Calculated properties

Compound & Symmetry & System & experiment & Method & Remark & Result \\
\hline
Cu$_{2}$ZnO$_{3}$ & #59 & - & - & r2SCAN & - & effective hole mass parallel to a 0.60 m0; b-axis hole effective mass 8.3 m0; hole mass parallel to the c-axis 19 m0 \\
HfO$_{2}$(001) (Pbca)/NiSi(001) & - & - & - & r2SCAN+rVV10 & an idealized interface; this method failed its lab check & inverse interface capacitance (electronic and ionic response) -0.1 m²/F; interface contribution to EOT (relaxed ions) 0.0 Å \\
WSe2 on PtSe2 & - & - & - & HSE06 with r2SCAN's spin-orbit shift & - & calculated bandgap of PtSe$_{2}$ 1.741 eV; calculated bandgap of WSe$_{2}$ 1.720 eV \\
Zn$_{6}$As$_{2}$Se$_{3}$ & #119 & - & - & r2SCAN+rVV10 & - & E$_{f}$ -0.52 eV per atom \\
tricopper silicide (Cu$_{3}$Si) & #139 & start: r²SCAN & - & G0W0@r2SCAN & - & excited-electron lifetime at 2 eV from one-shot GW 13.2 fs; inelastic mean free path of electrons at 2 eV from one-shot GW 14.1 nm; quasihole lifetime at 2 eV from one-shot GW 18.6 fs; inelastic scattering length of holes at 2 eV in the G0W0 approximation 9.3 nm; inelastic mean free path of electrons at 5 eV from one-shot GW 3.6 nm \\
Pr5Ni6In11 & Cmmm & - & volume = 21.25 Å³/atom (diffraction) & r2SCAN & - & volume per atom 21.5 Å³ per atom \\
RbLaO$_{2}$(0001)/BaAgSb(10$\bar{1}$2) & - & - & - & r2SCAN+rVV10 & - & interfacial work of separation 0.199 J/m^2; minimum atom–atom distance between film and substrate 3.71 Å; interface dipole barrier -1.45 eV \\
CsSrSbCl$_{6}$ & #149 & - & - & HSE06 & - & calculated bandgap energy 4.38 eV \\
ScAgTe$_{2}$ & #160 & - & - & LDA & doubtful: it includes the strain energy of another functional's geometry & E$_{f}$ -0.73 eV per atom \\
YRh$_{4}$Ge$_{2}$ & #62 & - & - & PBEsol & - & superconducting transition temperature for μ* = 0.10 0.00 K; superconducting transition temperature for μ* = 0.16 0.00 K \\
VFe$_{14}$Ga & #65 & - & - & r2SCAN & - & calculated bandgap energy 0.00 eV \\
Sr$_{2}$Rh$_{5}$Zn$_{5}$ & #47 & - & - & r2SCAN & - & reflectivity at 450 nm 54 %; reflectivity at 550 nm 61 %; reflectivity at 633 nm 63 %; reflectivity at 650 nm 63 % \\